First-principles data

CoO2, sheet, two layers, parallel, O over O by DFT-LDA => density of states N(E) averaged over approximately EF ± 0.2 eV 0.873 states/eV per atom, spin polarization around the Fermi energy -51.00 %, maximum local spin moment 0.616 Bohr magnetons
NbC [Cmcm], constrained to the NbB lattice by r2SCAN meta-GGA => density of states N(E) averaged over approximately EF ± 0.2 eV 0.538 states/eV per atom, mean Fermi velocity ⟨vF⟩ 5.897 10⁵ m/s, direction-averaged Drude plasma frequency 7.054 eV, orientationally averaged ρλ figure of merit 6.704 10⁻¹⁶ Ω m²
RuNiAl6 [P-6m2], (11-20) face, slab thickness = 4.2 Å by DFT (PBE) => density of states N(E) averaged over approximately EF ± 0.2 eV 0.368 states/eV per atom
AuPd2InSn2 [P-3m1] by DFT (PBEsol) => density of states N(E) averaged over approximately EF ± 0.2 eV 0.372 states/eV per atom, direction-averaged Drude plasma frequency 6.744 eV, intraband plasma energy for polarisation parallel to the basal plane 6.849 eV, Drude plasma energy ħω_p along the c axis 6.528 eV, orientationally averaged ρλ figure of merit 10.28 10⁻¹⁶ Ω m², product of resistivity and electron mean free path in the ab plane 10.05 10⁻¹⁶ Ω m²
hexagonal MoP, pressure: 8 GPa by DFT (PBE) => density of states N(E) averaged over approximately EF ± 0.2 eV 0.381 states/eV per atom, mean Fermi velocity ⟨vF⟩ 6.308 10⁵ m/s
NiSb [P63/mmc], constrained to the NiAs lattice by DFT (PBEsol) => density of states N(E) averaged over approximately EF ± 0.2 eV 0.293 states/eV per atom, mean Fermi velocity ⟨vF⟩ 9.540 10⁵ m/s, maximum local spin moment 0.000 Bohr magnetons, direction-averaged Drude plasma frequency 7.357 eV, intraband plasma energy for polarisation parallel to the basal plane 7.566 eV, Drude plasma energy ħω_p along the c axis 6.919 eV
rock-salt HfN [Fm-3m], under biaxial strain of -3.6% in the (110) plane by r2SCAN meta-GGA => density of states N(E) averaged over approximately EF ± 0.2 eV 0.271 states/eV per atom, mean Fermi velocity ⟨vF⟩ 11.52 10⁵ m/s, direction-averaged Drude plasma frequency 9.525 eV, orientationally averaged ρλ figure of merit 6.595 10⁻¹⁶ Ω m², energy difference ΔE with respect to the unstrained lattice 54.48 meV atom⁻¹, avg. in-plane stress (+ = tension) -22.32 GPa; vs experimental value: HfN (Fm-3m): plasma energy = 7.3 eV (film, 295 K, Drude-Lorentz fit to published optical spectra)
W2CoB2 [Immm], (100) surface, 6.3 Å film by DFT (PBE) => density of states N(E) averaged over approximately EF ± 0.2 eV 0.551 states/eV per atom